| crystal | symmetry | system | theory | remark | surface semilocal EA [eV] | E_vac − E_VBM (semilocal DFT) [eV] | measured |
|---|---|---|---|---|---|---|---|
| scheelite-type NaGdW2O8 | I-4 | (112)-oriented surface | r2SCAN+U+rVV10 | - | 3.57 | 7.99 | - |
| GeSi11C12 | P31m | (11-20)-oriented surface | r2SCAN+rVV10 | - | 3.18 | 5.79 | - |
| CuZn2InSe4 | I-42m | (110) surface | r2SCAN+rVV10 | - | 4.58 | 5.30 | - |
| rocksalt CaSe | Fm-3m | (100)-oriented surface | r2SCAN+rVV10 | - | 2.60 | 4.95 | CaSe (Fm-3m): surface electron affinity 2.32 eV (temperature dependence of conductivity and thermionic emission) |
| Pb2SiS6 | Ibam | (110)-oriented surface | r2SCAN+rVV10 | the crystal distorts in a learned potential | 4.45 | 5.43 | - |
| NiSi3P4 | I-42m | (102)-oriented surface | r2SCAN+rVV10 | - | 4.76 | 5.18 | - |
| Ca2GeO4 | Pnma | (100)-oriented surface | r2SCAN+rVV10 | - | 0.61 | 4.88 | - |
| BaGeO3 | P212121 | (001) surface | r2SCAN | - | 1.40 | 5.78 | - |